Computed values

r2SCAN+U gives RbCuCoO<sub>2</sub> (rubidium copper cobalt oxide) [P2/c, monoclinic] a maximum local magnetic moment of 2.45 Bohr magnetons, a saturation magnetisation μ_0M_s of 0.00 T and a FM stabilisation energy against the most favourable competing order of -29 meV per magnetic atom.
Experimentally, Fe0.2Co0.8 (alloy) has a saturation moment per atom of 1.95 μB. DFT (r2SCAN) predicts that FeCo<sub>4</sub> intermetallic [I4/m, tetragonal] has a maximum local magnetic moment of 3.00 Bohr magnetons, a saturation magnetisation μ_0M_s of 2.21 T, an absolute spin polarisation at the Fermi level of 64 % and a FM stabilisation energy against the most favourable competing order of 197 meV per magnetic atom.
DFT (r2SCAN) gives LiMoN<sub>2</sub> (lithium molybdenum nitride) [R3m, rhombohedral] (remark: the magnetic order is undecided) a maximum local magnetic moment of 0.12 Bohr magnetons, a saturation magnetisation μ_0M_s of 0.09 T, an absolute spin polarisation at the Fermi level of 32 % and a FM stabilisation energy against the most favourable competing order of 2 meV per magnetic atom.
DFT (r2SCAN) gives FeScAlVN4 [P4mm] a maximum local magnetic moment of 3.57 Bohr magnetons, a saturation magnetisation μ_0M_s of 0.00 T, an absolute spin polarisation at the Fermi level of 0.00 % and a FM stabilisation energy against the most favourable competing order of -135 meV per magnetic atom.
DFT (r2SCAN) gives Sr<sub>3</sub>O<sub>7</sub> [P6<sub>3</sub>/mcm, hexagonal] a maximum local magnetic moment of 0.49 Bohr magnetons, a saturation magnetisation μ_0M_s of 0.15 T, an absolute spin polarisation at the Fermi level of 100 % and a FM stabilisation energy against the most favourable competing order of 76 meV per magnetic atom.
DFT (r2SCAN) gives Nb<sub>2</sub>MoO<sub>6</sub> (niobium molybdenum oxide) [Pbcn, orthorhombic] a maximum local magnetic moment of 0.52 Bohr magnetons, a saturation magnetisation μ_0M_s of 0.00 T and a FM stabilisation energy against the most favourable competing order of -5 meV per magnetic atom.
r2SCAN+U gives ZnMo<sub>2</sub>F<sub>8</sub> (zinc molybdenum fluoride) [P-1, triclinic] a maximum local magnetic moment of 1.72 Bohr magnetons, a saturation magnetisation μ_0M_s of 0.00 T and a FM stabilisation energy against the most favourable competing order of -6 meV per magnetic atom.
r2SCAN+rVV10 gives La<sub>2</sub>Ga<sub>2</sub>Si (lanthanum gallium silicide) [Cmcm, orthorhombic] (remark: the magnetic order is undecided) a maximum local magnetic moment of 0.17 Bohr magnetons, a saturation magnetisation μ_0M_s of 0.05 T, an absolute spin polarisation at the Fermi level of 17 % and a FM stabilisation energy against the most favourable competing order of 1 meV per magnetic atom.
In experiments on LaMnSi2 (Cmcm), the ordered moment is 2.07 μB (for Mn, 2 K, neutron powder diffraction) and the net moment is 0.45 μB/atom (extrapolated to infinite field, at 4.2 K, by magnetic measurements, on a polycrystal). DFT (PBEsol) predicts that LaMnSi<sub>2</sub> (lanthanum manganese silicide) [Cmcm, orthorhombic] (remark: the magnetic order is undecided) has a maximum local magnetic moment of 1.76 Bohr magnetons, a saturation magnetisation μ_0M_s of 0.30 T, an absolute spin polarisation at the Fermi level of 15 % and a FM stabilisation energy against the most favourable competing order of 2 meV per magnetic atom.
In experiments on CuV2O6 (P-1), the ordered moment is 0.72 μB (for Cu, assuming one of two possible magnetic structures, extrapolated to 0 K, by neutron diffraction, on a powder). hybrid DFT (HSE06) predicts that CuV2O6 [P-1] (remark: the magnetic order is undecided) has a maximum local magnetic moment of 0.76 Bohr magnetons and a saturation magnetisation μ_0M_s of 0.10 T.
r2SCAN+rVV10 gives Ba(O2)2 [C2/c] a maximum local magnetic moment of 0.42 Bohr magnetons, a saturation magnetisation μ_0M_s of 0.33 T and a FM stabilisation energy against the most favourable competing order of 8 meV per magnetic atom.
DFT (r2SCAN) predicts that Ti2WO [P4/nmm] has a maximum local magnetic moment of 0.71 Bohr magnetons, a saturation magnetisation μ_0M_s of 0.00 T, an absolute spin polarisation at the Fermi level of 0.00 % and a FM stabilisation energy against the most favourable competing order of -39 meV per magnetic atom.
DFT (r2SCAN) predicts that LaMnFeGe2 [I-4m2] has a maximum local magnetic moment of 3.55 Bohr magnetons, a saturation magnetisation μ_0M_s of 0.00 T, an absolute spin polarisation at the Fermi level of 0.00 % and a FM stabilisation energy against the most favourable competing order of -60 meV per magnetic atom.
r2SCAN+U predicts that InV<sub>2</sub>O<sub>5</sub> (indium vanadium oxide) [Cmcm, orthorhombic] (remark: the magnetic order is undecided) has a maximum local magnetic moment of 1.17 Bohr magnetons, a saturation magnetisation μ_0M_s of 0.36 T, an absolute spin polarisation at the Fermi level of 100 % and a FM stabilisation energy against the most favourable competing order of 2 meV per magnetic atom.
DFT (r2SCAN) predicts that SrW<sub>3</sub> intermetallic [Cmcm, orthorhombic] (remark: the magnetic order is undecided) has a maximum local magnetic moment of 0.08 Bohr magnetons, a saturation magnetisation μ_0M_s of 0.00 T and an absolute spin polarisation at the Fermi level of 9 %.
DFT (r2SCAN) gives CuZr<sub>2</sub>O<sub>5</sub> (copper zirconium oxide) [P2<sub>1</sub>/c, monoclinic] a maximum local magnetic moment of 0.63 Bohr magnetons, a saturation magnetisation μ_0M_s of 0.00 T and a FM stabilisation energy against the most favourable competing order of -23 meV per magnetic atom.
DFT (r2SCAN) gives ordered VCrGa<sub>0.5</sub>Al<sub>0.5</sub> [P3m1, trigonal] a maximum local magnetic moment of 2.79 Bohr magnetons, a saturation magnetisation μ_0M_s of 0.26 T and an absolute spin polarisation at the Fermi level of 38 %.
DFT (r2SCAN) predicts that Ti<sub>5</sub>Mn<sub>4</sub> intermetallic [P-31m, trigonal] has a maximum local magnetic moment of 2.84 Bohr magnetons, a saturation magnetisation μ_0M_s of 0.34 T and an absolute spin polarisation at the Fermi level of 56 %.
r2SCAN+U gives La<sub>2</sub>Cu<sub>2</sub>MgO<sub>6</sub> (lanthanum copper magnesium oxide) [I4/mmm, tetragonal] a maximum local magnetic moment of 0.58 Bohr magnetons, a saturation magnetisation μ_0M_s of 0.00 T and a FM stabilisation energy against the most favourable competing order of -188 meV per magnetic atom.
DFT (r2SCAN) gives NiAsO<sub>3</sub> [P1, triclinic] a maximum local magnetic moment of 1.65 Bohr magnetons, a saturation magnetisation μ_0M_s of 0.00 T and a FM stabilisation energy against the most favourable competing order of -15 meV per magnetic atom.
DFT (r2SCAN) predicts that ErFe6Ge6 [P6/mmm] (remark: 4f moments left out) has a maximum local magnetic moment of 2.55 Bohr magnetons, a saturation magnetisation μ_0M_s of 0.00 T, an absolute spin polarisation at the Fermi level of 0.00 % and a FM stabilisation energy against the most favourable competing order of -21 meV per magnetic atom.
r2SCAN+rVV10 gives Cs<sub>2</sub>Na<sub>4</sub>Co<sub>2</sub>O<sub>5</sub> (cesium sodium cobalt oxide) [P4<sub>2</sub>/mnm, tetragonal] a maximum local magnetic moment of 2.21 Bohr magnetons, a saturation magnetisation μ_0M_s of 0.00 T and a FM stabilisation energy against the most favourable competing order of -103 meV per magnetic atom.
DFT (r2SCAN) predicts that VCrRu2 [Fm-3m] (remark: the magnetic order is undecided) has a maximum local magnetic moment of 2.68 Bohr magnetons, a saturation magnetisation μ_0M_s of 0.00 T, an absolute spin polarisation at the Fermi level of 0.00 % and a FM stabilisation energy against the most favourable competing order of -1 meV per magnetic atom.
r2SCAN+U+rVV10 gives MnCdGeO<sub>4</sub> [Imma, orthorhombic] a maximum local magnetic moment of 4.25 Bohr magnetons, a saturation magnetisation μ_0M_s of 0.00 T and a FM stabilisation energy against the most favourable competing order of -20 meV per magnetic atom.